With r²SCAN, we obtain for SrAl2S4 in Cccm a V/N of 24 Å³/atom.
With optB88-vdW, we obtain for SiBi4Se7 in #164 a V/N of 29 Å³/atom.
In experiments on CuInTe2 (I-42d), the volume is 29.33 Å³/atom (diffraction). With GGA-PBEsol, we obtain for chalcopyrite CuInTe2 a V/N of 30 Å³/atom.
With GGA-PBEsol, we obtain for Y2PdGa2 in #12 a V/N of 21 Å³/atom.